Simulation summary

Mo2WO7 in P21/c was studied in r2SCAN+rVV10, where its formation energy equals -2.18 eV/atom.
elpasolite GdKCs2Cl6 was studied in r2SCAN+rVV10, where its formation energy equals -2.52 eV/atom.
Ga2InAg3Te6 in C2 was studied in AM05 (remark: doubtful: it includes the strain energy of another functional's geometry), where its formation energy equals -0.23 eV/atom.
Ga4Al3Sb2As5 in Imm2 was studied in DFT (PBEsol), where its formation energy equals -0.27 eV/atom.
Ru2WTi3 in P4/mmm was studied in DFT (r2SCAN), where its formation energy equals -0.53 eV/atom.
Sn2OF2 in C2/m was studied in rVV10, where its formation energy equals -2.03 eV/atom.
FeZr2Si3 in P63/mmc was studied in SOGGA11, where its formation energy equals -0.57 eV/atom.
chrisstanleyite Pd3Ag2Se4 was studied in hybrid DFT (HSE06), where its formation energy equals -0.39 eV/atom.
Ba2IrAu in R3m was studied in DFT (PBEsol), where its formation energy equals -0.22 eV/atom.
NbSr2Na3Se6 in C2/m was studied in r2SCAN+rVV10, where its formation energy equals -1.51 eV/atom.
ZnB2O4 in Cccm was studied in PBEsol+D3(BJ) (remark: doubtful: it includes the strain energy of another functional's geometry), where its formation energy equals -2.03 eV/atom.
Zn2GeSn3O6 in Cm was studied in hybrid DFT (HSE06), where its formation energy equals -1.21 eV/atom.
Within DFT (PBEsol), V3TaHf2N6 in R32 is found to have a formation energy of -1.32 eV/atom.
α-Ta5Si3 was studied in HSE06, corrected for spin-orbit coupling, where its formation energy equals -0.75 eV/atom. In the lab, Ta5Si3 (I4/mcm) shows a formation enthalpy of -439 kJ/mol (powder, Knudsen effusion or EMF measurements).
Ag2SrAs2 in P4/nmm was studied in DFT (r2SCAN), where its formation energy equals -0.50 eV/atom.
Pd2AuNi5 in Cmmm was studied in DFT (r2SCAN), where its formation energy equals 0.07 eV/atom.
Within TM, Rb2GeF4Br2 in I4/mmm is found to have a formation energy of -2.32 eV/atom.
SrYPuO6 in P-31c was studied in r2SCAN+U, where its formation energy equals -3.01 eV/atom.
Within DFT (r2SCAN), ordered Zr0.375Ti0.625N in R-3m is found to have a formation energy of -1.89 eV/atom.
Within DFT-LDA, Al3PtCo2 in P4/mmm is found to have a formation energy of -0.78 eV/atom.
Within DFT (r2SCAN), Si9O4N6 in P21 is found to have a formation energy of -1.61 eV/atom.
Bi2In2Se5 in P-3m1 was studied in HSE06+D3(BJ), where its formation energy equals -0.45 eV/atom.
Within DFT (r2SCAN), LaCu2O4 in C2/c is found to have a formation energy of -1.85 eV/atom.
Within rev-vdW-DF2, Zn2Pd3CdMg2 in Immm (remark: doubtful: it includes the strain energy of another functional's geometry) is found to have a formation energy of -0.51 eV/atom.